Simulation summary

DySi3O (space group P-3m1, #164), temperature: 300 | Boltzmann equation in r²SCAN+rVV10 | average lattice thermal conductivity at 300 K from the Boltzmann transport equation with r2SCAN: 16.60 W/(m·K) | mean relative phonon linewidth at 300 K (dispersion-corrected r2SCAN): 0.8 % | relative coherence contribution to the lattice thermal conductivity at 300 K (BTE, r2SCAN): 2.40 %
Sr2Mn2O5 (space group Pbam) | r²SCAN+U and HSE06 | static dielectric constant: 15.4
LiAu2BiCl6 (space group R-3, #148) | r2SCAN meta-GGA | lowest ω_opt(Γ) (< 0 if imaginary): -25.83 1/cm | ⟨ε∞⟩: 4.355 | static refractive index n(0) averaged over directions: 2.087 | birefringence (ne − no): -0.249
In2Te5(I), at 300 K | r²SCAN+rVV10 | phonon thermal conductivity (κph): 1.4 W/(m·K) | isotope-pure lattice thermal conductivity (LTC): 1.4 W/(m·K) | lattice thermal conductivity including grain-boundary scattering (100 nm grains): 1.1 W/(m·K) | thermal diffusivity α (lattice only): 1.2 mm²/s | isochoric volumetric heat capacity: 1.15 MJ/(m³ K) | anharmonic linewidth/frequency (heat-capacity-weighted, %): 2.0; vs measured: In2Te5 (C2/c): thermal conductivity 0.916 W/(m K) (in the basal plane, 300 K, less the electrons' part, PPMS two-probe thermal transport)
LaCuGa11 (space group C2/m, #12) | r2SCAN meta-GGA | first-neighbor distance r(Cu–Ga): 2.62 Å | distance between nearest gallium atoms: 2.62 Å | first-neighbor distance r(La–Ga): 3.32 Å
Ca3Ga2N4 (space group C2/c, #15), Ca monovacancy, site 4e at 0 0.1 0.25, in the growth that favours it most | r²SCAN with HSE06 band edges | defect formation energy E^f for a mid-gap Fermi level: 1.52 eV
FrGaH3 (space group C2/m, #12) | r2SCAN meta-GGA | energy separation between the two highest valence bands: 1.34 eV
hexagonal WN(10-10)/cubic BaSe(100) Schottky contact | r²SCAN+rVV10 with HSE06 band edges (remark: this method failed a lab check: a barrier's change between two metals on one substrate) | Schottky barrier height for electrons: 1.66 eV | Schottky barrier height for holes: 1.01 eV
CoAsS (space group Pca2_1, #29) | r2SCAN meta-GGA | single-crystal elastic constant C11: 344 GPa | single-crystal elastic constant C12: 41.0 GPa | single-crystal elastic constant C13: 44.0 GPa | single-crystal elastic constant C22: 349 GPa | single-crystal elastic constant C23: 40.8 GPa | single-crystal elastic constant C33: 344 GPa
FePt4Zn (110) (space group P4/mmm, #123), 5.8 Å film | DFT (PBEsol) | work function φ: 5.32 eV
Mg3HgSe4 (space group Pmn21) | r²SCAN and r²SCAN+rVV10 | maximum Pockels coefficient r_max: 3.59 pm/V | largest EO figure of merit n³r: 42.8 pm/V | max. EO figure of merit n³r/εr (εr parallel to the field): 4.64 pm/V
La2Bi12O14(TeO3)4TeSe2 (100) (space group Fmm2, #42) | r²SCAN+rVV10 | E_surf: 0.29 J/m²
Co9AgSn2 (space group P-3m1, #164) | DFT (PBEsol) | ρ_calc: 9.759 g cm⁻³ | mean NN distance: 2.489 Å | unit-cell edge length a: 4.119 Å | cell length c: 10.14 Å | average nearest-neighbor distance at the 14-coordinate Ag site: 2.667 Å
ordered Ta0.5Nb0.5CrC (space group P3m1, #156) | TPSS | density of states N(E) averaged over approximately EF ± 0.4 eV: 0.508 states/eV per atom
K3NbO4 (space group Imm2, #44), on the lattice of Tl3NbO4 | HSE06+BSE | lowest direct exciton binding energy: 1.115 eV | index of refraction at 589 nm (excitons included): 1.714
Im-3m W(100) on F-43m BAs(100), fit 3 | r²SCAN+rVV10 with HSE06 band edges (remark: this method failed a lab check: a barrier's change between two metals on one substrate) | Schottky barrier height for electrons: 1.25 eV | Schottky barrier height for holes: 0.500 eV